Computed values

r2SCAN meta-GGA run on Sr2Pt2Zn (space group No. 71) finished: calculated band gap with SOC = 0.00 eV
DFT (PBEsol) run on cubic TiS2 (space group Fd-3m), -2.4% uniaxial strain along [001] finished: volume = 18 Å³/atom [experimental value: unstrained TiS2 (C2/m): volume 39.12 Å³/atom (diffraction)]
r2SCAN+rVV10 run on Ag2InSnTe4 (space group I-42m) finished: zz component of the Ag electric-field-gradient tensor in its principal axis system = -0.64 ×10²¹ V/m², Ag-site field-gradient asymmetry parameter = 0.00, zz component of the In electric-field-gradient tensor in its principal axis system = -1.12 ×10²¹ V/m², In-site field-gradient asymmetry parameter = 0.00, size of the In NMR quadrupolar coupling C_Q = 20.9 MHz, highest In NQR frequency = 3.48 MHz
r2SCAN meta-GGA run on Sr3Sn4 (space group Cmcm) finished: worst-axis ρ_0λ = 81.0 ×10⁻¹⁶ Ω m²
r2SCAN+rVV10 run on AgBrF5 (space group No. 2) finished: E_hull = 26 meV atom⁻¹, cohesive energy (E_coh) = 2.40 eV per atom, crystallographic density D_x = 4.38 g/cm^3
r2SCAN+rVV10 with HSE06 band edges run on RbAuSe (space group No. 63), hydrogen at an interstitial site (H(i)) finished: (+/0) CTL above the VBM = 1.10 eV, (+/0) CTL below the CBM = 1.55 eV, (0/−) CTL above the VBM = 1.20 eV, (0/−) CTL below the CBM = 1.46 eV
DFT (PBEsol) run on VTi2SiC4 (space group No. 156), -1.5% uniaxial strain along [11-20] finished: lowest optical-branch frequency at the BZ center (negative for an imaginary mode) = 77.51 cm^-1
DFT (PBEsol) run on SrFe2O6 (space group No. 162) (remark: not the ground state; without LO-TO splitting) finished: highest Γ-point phonon frequency = 679 cm^-1
DFT (PBEsol) run on InB2P2Sb (space group P3m1) finished: c33 = 230.1 GPa, c44 = 47.19 GPa, Hill-averaged Poisson ratio = 0.281, Vickers hardness predicted by an empirical model = 6.994 GPa, longitudinal sound speed in the polycrystalline material = 5.551 km/s, isotropic aggregate V_S = 3.062 km/s
HSE06+D3 run on cyclohexaselenium (Se), at 2 GPa finished: lowest optical-branch frequency at the BZ center (negative for an imaginary mode) = 80.92 cm^-1
r2SCAN+rVV10 with HSE06 band edges run on SiS2-type BeI2, aluminum-for-beryllium substitution (Al(Be)) finished: (+/0) CTL above the VBM = 2.93 eV, (+/0) CTL below the CBM = 1.85 eV, (0/−) CTL above the VBM = 3.15 eV, (0/−) CTL below the CBM = 1.63 eV
r2SCAN+rVV10 and r2SCAN run on C8H4O4Sn (space group No. 5) (remark: signs depend on the cell's orientation) finished: piezoelectric stress coefficient e34 = -0.07 C/m², piezoelectric stress coefficient e36 = -0.06 C/m²